{"compound": "tetragonal Ga4RhSc5", "space_group": "P4/mmm", "method": "r²SCAN", "optical reflectivity R at 450 nm [%]": 52, "optical reflectivity R at 550 nm [%]": 56, "optical reflectivity R at 633 nm [%]": 58, "optical reflectivity R at 650 nm [%]": 59}
{"compound": "Bi2Cu2O2SeS", "space_group": "P4mm", "system": "holes", "method": "r²SCAN + SOC", "remark": "The undoped crystal's own electrons and holes change the coefficient by 10 μV/K or more up to 10¹⁸ per cm³ at 300 K, up to 10¹⁹ at 600 K and up to 10²⁰ at 900 K, and the second set's often at heavier doping and lower temperature too. Those values, of which some even have their sign reversed, hang on the gap, and on giving electrons and holes the same relaxation time. r2SCAN usually makes a gap too narrow. HSE06 gives these bands a gap of 0.82 eV", "thermopower S with 1e+18 carriers/cm³ at 900 K [uV/K]": -139, "thermopower S with 1e+19 carriers/cm³ at 900 K [uV/K]": -100, "thermopower S with 1e+20 carriers/cm³ at 900 K [uV/K]": 239, "thermopower S with 1e+21 carriers/cm³ at 900 K [uV/K]": 204}
{"compound": "amorphous Nb2O5", "system": "Cu at an interstitial site", "method": "HSE06", "remark": "this method failed its lab check; a learned potential made the glass", "CTL standard deviation across sites, (+3/+2), relative to E_VBM [eV]": 0.20, "CTL standard deviation across sites, (+2/+1), relative to E_VBM [eV]": 0.33}
{"compound": "monoclinic C7H5Cl6OSb", "space_group": "P21/m", "method": "r²SCAN+rVV10", "average Bader volume per Sb atom [Å³]": 11.9, "average Bader volume per H atom [Å³]": 6.4, "average Bader volume per C atom [Å³]": 10.7, "average Bader volume per O atom [Å³]": 14.7, "average Bader volume per Cl atom [Å³]": 31.0}
{"compound": "BaTiO3/SrZrO3 heterojunction, pseudomorphic on SrZrO3(001)", "method": "a dielectric-dependent hybrid + SOC", "remark": "this method failed a lab check: barrier for electrons", "E_c(second layer) - E_c(first layer) [eV]": 1.953}
{"compound": "rhombohedral InNaSe2", "space_group": "R-3m", "method": "PET-OMat-S (machine-learned potential)", "volume [Å³ per atom]": 25, "experiment": "volume = 23.79 Å³/atom (diffraction)"}
{"compound": "tetragonal Ni2BaSb2", "space_group": "I4/mmm", "method": "r²SCAN", "DOS at E_F with SOC [per eV per atom]": 0.55}
{"compound": "rhombohedral HfIn2MgO6", "space_group": "R-3", "system": "-1.5% uniaxial strain along [1-100], other dimensions held", "method": "HSE06", "calculated band gap [eV]": 4.3}